formula, symmetry, case, experiment, theory, remark, result
monoclinic In₂Ni₄Y₃, C2/m, -, -, DFT (r2SCAN), -, absorption of a small sphere in water (400 to 700 nm) 20 μm²/μm³; absorption of a small sphere in water (700 to 1350 nm) 6.4 μm²/μm³
tetragonal WNb₄Si₃, I4/mcm, -, -, DFT (r2SCAN), -, states at the Fermi level 0.64 per eV per atom
Ca3Ag7Ga4, C2/m, -, -, DFT (r2SCAN), -, "electrons per atom (filled shells, Ag 4d) 9.8; band centre from the Fermi level (filled shells, Ag 4d) -5.15 eV; electrons per atom (filled shells, Ga 4s) 1.5; band centre from the Fermi level (filled shells, Ga 4s) -6.33 eV; electrons per atom (filled shells, Ga 4p) 2.8; band centre from the Fermi level (filled shells, Ga 4p) -2.39 eV"
Ag4Si, Im-3m, -, -, DFT-PBEsol, -, volume 19.3 Å³ per atom
orthorhombic AlSrB₃O₇ (010) surface, Cmme, "outermost layer SrO, subsurface B, from the bulk band edges", -, DFT (r2SCAN), -, surface ionization energy 4.76 eV
rock-salt RbH, Fm3̄m, free holes, -, r2SCAN+SOC, -, highest power factor over relaxation time (300 K) 21 ×10¹⁰ W/(m K² s); highest power factor over relaxation time (600 K) 56 ×10¹⁰ W/(m K² s); highest power factor over relaxation time (900 K) 80 ×10¹⁰ W/(m K² s)
SrLa2Se4, Cmcm, -, -, r2SCAN+rVV10, -, field gradient Vzz (Sr) 5.23 ×10²¹ V/m²; field gradient's asymmetry (Sr) 0.53; quadrupole coupling size (Sr) 38.6 MHz; highest NQR line (Sr) 6.28 MHz; field gradient Vzz (La) -5.06 ×10²¹ V/m²; field gradient's asymmetry (La) 0.40
cubic In₅CuS₈, F4̄3m, -, "In5CuS8 (alloy, Fd-3m): smallest direct gap = 1.62 eV (300 K, photoresponse edge of a surface barrier)", hybrid DFT (HSE06), -, calculated least direct gap 1.24 eV
tetragonal IrLa₅Se₄, I4/mmm, -, -, r2SCAN+rVV10, -, volume 27.9 Å³ per atom
tetragonal Ga₃InN₄, I4̄2m, -, "Ga3InN4 (alloy, P63mc): band gap = 2.55 eV (film, 105 nm, 295 K, optical transmission)", hybrid DFT (HSE06), -, calculated smallest direct gap 2.154 eV
cubic TiNa₃CsSe₄, P4̄3m, -, -, HSEsol, -, volume 37.1 Å³ per atom
B2 AlCo, Pm3̄m, -, -, DFT (r2SCAN), -, mean linear thermal expansion at 300 K 9.6 ppm/K; mean linear thermal expansion from 300 to 1000 K 10.8 ppm/K; fully quasi harmonic thermal expansion at 300 K 10.1 ppm/K; mean Gruneisen parameter at 300 K 1.56; thermal pressure at 300 K 4.9 MPa/K; zero point swelling 0.69 % of volume
tetragonal PdBi₂O₄ (110) surface, P4/ncc, "outermost layer a half-occupied layer of Bi, subsurface 2 O, from the bulk band edges", -, DFT (r2SCAN), -, surface ionization energy 2.93 eV
MgGa2O4, P4122, electrons, -, r2SCAN+SOC, -, highest power factor over relaxation time (300 K) 2.3 ×10¹⁰ W/(m K² s); highest power factor over relaxation time (600 K) 6.3 ×10¹⁰ W/(m K² s); highest power factor over relaxation time (900 K) 11 ×10¹⁰ W/(m K² s)
rock-salt BaO, -, biaxially strained by -1.2% in the (001) plane, -, optB88-vdW, -, volume 21.7 Å³ per atom
Aurivillius-phase Ta₂Bi₂CaO₉, Cmc2₁, "Bi-on-Ta antisite (Bi_Ta), optimal growth conditions for forming the defect", -, r2SCAN with HSE06 band edges, -, formation energy with Fermi level in mid gap 0.97 eV
sodalite-type Al₆Ca₄O₁₃, -, Si incorporated on the Al sublattice (Si_Al), -, r2SCAN with HSE06 band edges, -, transition level above valence band (+1/0) 5.40 eV; transition level below conduction band (+1/0) 0.16 eV
TaOBr2Cl, C2/m, -, -, r2SCAN+rVV10, -, volume 24.7 Å³ per atom
orthorhombic SnCrCuSe₄, Imma, -, -, DFT (r2SCAN), -, quadrupole coupling size (Cr) 1.69 MHz; highest NQR line (Cr) 0.854 MHz; field gradient Vzz (Sn) -1.94 ×10²¹ V/m²; field gradient's asymmetry (Sn) 0.13
La2RhPd3Sn4, P-4m2, -, -, DFT (r2SCAN), -, resistivity times mean free path along worst axis 34.1 ×10⁻¹⁶ Ω m²
Ga2TeS, P63mc, -, -, MACE-MPA-0+D3(BJ) (machine-learned potential), -, volume 25.9 Å³ per atom
CsRbAl2F8, R-3, -, -, DFT (r2SCAN), -, mean electron effective mass 0.57 electron masses
orthorhombic ZnCa₂BaS₄, Cmcm, -, -, DFT (r2SCAN), -, mean electronic permittivity 4.80
Al4AsBi3, Pmm2, -, -, HISS, -, calculated band gap 0.85 eV
orthorhombic MgSiAsP (013) surface, I2₁2₁2₁, -, -, DFT (r2SCAN), -, surface energy 0.86 J/m²
Nowotny–Juza ZnLiN, -, -, density = 4.61 g/cm³ (antifluorite type), DFT (r2SCAN), -, shear modulus 95.2 GPa; Young's modulus 229 GPa; Poisson ratio 0.20; density 4.98 g/cm³; hydrostatic bulk modulus 129 GPa; universal anisotropy index 0.29
H-LaBO₃, -, free holes, -, r2SCAN+SOC, -, Seebeck coefficient at 300 K (doping 1e+18 per cm³) 575 μV/K; Seebeck coefficient at 300 K (doping 1e+19 per cm³) 377 μV/K; Seebeck coefficient at 300 K (doping 1e+20 per cm³) 189 μV/K; Seebeck coefficient at 300 K (doping 1e+21 per cm³) 58 μV/K
β-Si₃N₄, -, Mg incorporated on the Si sublattice complexed with Hf incorporated on the Si sublattice (Mg_Si–Hf_Si), -, hybrid DFT (HSE06), the host may rearrange around Hf_Si–Mg_Si(+1), net spin moment (charge +1) 1 μB
monoclinic GaPoBr, P2₁/c, Po vacancy (V_Po), -, r2SCAN+rVV10 with HSE06 band edges, further charges may be stable, transition level above valence band (+2/0) 0.62 eV; transition level below conduction band (+2/0) 1.58 eV; transition level above valence band (0/-2) 1.74 eV; transition level below conduction band (0/-2) 0.46 eV
orthorhombic MgBaS₂ (001) surface, Pnma, 20.7 Å thick layer, -, r2SCAN+rVV10, -, calculated smallest direct gap 2.686 eV
monoclinic Au₆Ti₂Hf, C2/m, -, -, DFT (r2SCAN), -, field gradient Vzz (Ti) -1.44 ×10²¹ V/m²; field gradient's asymmetry (Ti) 0.76
KHg4Bi3, P4/mmm, "-4.5% biaxial strain in the (001) plane, other dimensions held", -, DFT-PBEsol, -, "energy relative to the unstrained cell 42.66 meV/atom; mean in-plane stress, positive in tension -5.356 GPa"